First-principles data

| crystal | space group | theory | result | experimental value |
|---|---|---|---|---|
| epsilon-iron monosilicide | - | r²SCAN | stiffness matrix element C11 367 GPa; stiffness matrix element C12 112 GPa; stiffness matrix element C44 139 GPa | C11 316.7 GPa (single crystal, 300 K), C12 105.8 GPa (single crystal, 6.5 K, ultrasonic pulse-echo), C44 125.2 GPa (single crystal, 300 K) |
| CaNiIn4 | Cmcm, #63 | r²SCAN | stiffness matrix element C44 32.0 GPa; stiffness matrix element C55 42.8 GPa; stiffness matrix element C66 30.7 GPa | - |
| La2AgZn4Al3 | P-4m2 | r²SCAN | stiffness matrix element C11 140 GPa; stiffness matrix element C12 28.6 GPa; stiffness matrix element C13 61.0 GPa; stiffness matrix element C33 115 GPa; stiffness matrix element C44 49.5 GPa; stiffness matrix element C66 38.8 GPa | - |
| Sc5O7 | C2/m, #12 | r²SCAN | stiffness matrix element C44 41.4 GPa; stiffness matrix element C55 114 GPa; stiffness matrix element C66 118 GPa; stiffness matrix element C15 -11.1 GPa; stiffness matrix element C25 0.0 GPa; stiffness matrix element C35 8.7 GPa | - |
| Co2AsP | P21/m | r²SCAN | stiffness matrix element C46 -6.8 GPa | - |
| C14H8Cd3N10S6 | P-1, #2 | r2SCAN+rVV10 | stiffness matrix element C44 7.5 GPa; stiffness matrix element C55 9.3 GPa; stiffness matrix element C66 7.5 GPa; stiffness matrix element C14 -2.2 GPa; stiffness matrix element C15 0.7 GPa; stiffness matrix element C16 -1.8 GPa | - |
| CaMgZnGa2 | I-4m2, #119 | r²SCAN | stiffness matrix element C11 74.6 GPa; stiffness matrix element C12 41.2 GPa; stiffness matrix element C13 44.0 GPa; stiffness matrix element C33 93.2 GPa; stiffness matrix element C44 38.1 GPa; stiffness matrix element C66 35.4 GPa | - |
| Zr6Cu16Al7 | Fm-3m, #225 | r²SCAN | stiffness matrix element C11 244 GPa; stiffness matrix element C12 91.7 GPa; stiffness matrix element C44 91.1 GPa | - |